We ran DFT (r2SCAN) on Zn at the Ga position (4-fold site) in Ga3Te4 (Fd-3m) (8.33% Zn doping) and found that its DOS near E_F (about ±0.4 eV) is 0.255 states/eV per atom. When LaPbPd (P-62m) is calculated with phonons alone in r2SCAN, at 300 K, the electron λ_mfp (300 K, r2SCAN) is 9.1 nm. We ran r2SCAN with spin-orbit coupling, self-consistent on BiLiMn (P4/nmm) and found that its self-consistent r2SCAN magnetocrystalline anisotropy constant K is 6.33 MJ/m³ and its MCA energy per magnetic atom calculated self-consistently with r²SCAN is 2.644 meV. When 3R-CuInO2 is calculated with DFT (r2SCAN), the volume is 13.7 Å3/atom. In the lab, CuInO2 (R-3m) shows a volume of 13.60 Å³/atom (diffraction). We ran DFT (r2SCAN) on AsPd2 (Fm-3m) and found that its planar-surface α_s is 35 %, its plasmonic quality factor −ε_1/ε_2 at 800 nm is 1.64, its reflectivity at 800 nm is 77 %, its T_vis (daylight, 10 nm thick film) is 52 % and its reflectance contrast between polarisations at 800 nm is 0 points. When Sc2InAlN4 (R-3m) is calculated with DFT (PBEsol), the volume is 10.8 Å3/atom. When CsCl-type AgSc (+2% strain applied along the [001] axis) is calculated with PET-OMAD-S (machine-learned potential), the lowest zone-centre optic mode frequency (negative when imaginary) is 169.0 cm-1. We ran DFT (PBEsol) on Hf2N2S (P-3m1) (at p = 6 GPa) and found that its lowest zone-centre optic mode frequency (negative when imaginary) is 123.9 cm-1 and its c-axis lattice thermal conductivity at 300 K is 12.15 W/(m·K).